Compound, Space group, System, Method, Remark, Result, experiment
La2NiRh2, Cmce, "(110) surface, ending in half a plane of Ni over LaRh", r²SCAN, -, work function 2.9 eV, -
La4In5Ge2, P2/m, -, r²SCAN, -, "CIELAB lightness 77; redness (a*) 0.00; CIELAB b* (+ yellow, − blue) 3; metric chroma C*ab 3", -
C8H11N5, P-1, -, r²SCAN+rVV10 shifted to the HSE06 gap, -, photon energy hν at the 1 per micron onset of direct absorption 4.36 eV; calculated E_onset − Eg 0.01 eV; photon energy hν at the 10 per micron onset of direct absorption 5.28 eV; direct-transition absorption coefficient α(589 nm) 0.00 per μm; photovoltaic efficiency limit of a 0.5 μm film from direct optical transitions 0.0 %, -
Sc3RhPt2Ga3, P-62m, -, r²SCAN, -, gallium electric field gradient (Vzz) 4.65 ×10²¹ V/m²; Ga-site field-gradient asymmetry parameter 0.13; magnitude of CQ(Ga) 19.2 MHz; maximum gallium nuclear quadrupole resonance (NQR) frequency 9.63 MHz, -
Cs2TlRuF6, Fm-3m, -, r²SCAN, -, average volume per atom 20 Å³/atom, -
Li2MgPb, Fm-3m, -, r²SCAN, -, unscreened free-electron (Drude) plasma energy 4.95 eV; first (lowest) plasmon energy 1.15 eV; width of the transparency window above the plasmon 0.00 eV; αs (opaque sample) 40 %; visible light transmission (VLT) through a 10 nm film 6 %; mean imaginary part of the interband dielectric function from 800 to 2500 nm 4.8, -
C17H11NO4, P-1, -, r²SCAN+rVV10, -, nitrogen electric field gradient (Vzz) -6.99 ×10²¹ V/m²; N-site field-gradient asymmetry parameter 0.20; magnitude of CQ(N) 3.45 MHz; maximum nitrogen nuclear quadrupole resonance (NQR) frequency 2.77 MHz, -
Ag5Bi2F12, C2/m, -, r²SCAN, -, total spin magnetic moment with spin-orbit coupling 0.98 μB per formula unit, -
Cu2Sb-type manganese aluminum germanide, -, (110) in-plane biaxial strain of -1%, HSE06, -, electronic density of states near the Fermi level (within about 0.2 eV) 0.271 states/eV per atom; spin polarisation of the electronic states near the Fermi level -19.15 %; largest on-site spin moment 3.807 Bohr magnetons, "unstrained MnAlGe (P4/nmm): ordered moment 1.4 μB (powder, for Mn, neutron diffraction)"
Sc6Te3SeS2, C2/m, "neutral Sc-on-Te antisite (ScTe) (site 2 of 2), 36 atoms/cell", vdW-DF2, -, electronic density of states near the Fermi level (within about 0.4 eV) 0.668 states/eV per atom, -
C17H11Br2NO2, P-1, -, r²SCAN+rVV10, -, conduction-band density-of-states effective mass 6.3 m₀; effective DOS Nc (T = 300 K) 3.9e+20 per cm³; energy separation between the two lowest conduction bands 0.28 eV; hole effective mass 5.8 m₀; valence band DOS mass 5.8 m₀; effective density of states in the valence band at 300 K 3.5e+20 per cm³, -
Fr2AgInCl6, Fm-3m, "neutral Fr-site vacancy (VFr), 40 atoms/cell", LDA, doubtful, net μ_spin per cell 0.997 Bohr magnetons, -